DFT-LDA predicts that KScO₂ (R3̄m) has a calculated smallest direct gap of 4.014 eV. DFT (PBEsol) predicts that Hf₃NbC₄ (Pm3̄m) has a D_calc of 11.81 g/cc, an average nearest-neighbor distance of 2.282 Å, a lattice constant a of 4.565 Å, a mean separation ⟨d⟩ between hafnium and its 6 closest neighbors of 2.282 Å and a mean separation ⟨d⟩ between niobium and its 6 closest neighbors of 2.282 Å. Experimentally, MoTe2 (P63/mmc) has a volume of 24.96 Å³/atom (diffraction). HSE06+D3 predicts that molybdenum ditelluride (P6₃/mmc) has a V/N of 23 Å3/atom. r2SCAN+rVV10 predicts that Pb₂SnI₂Cl₄ (R3̄m) has a magnetization M of 0.0 μ_B/atom.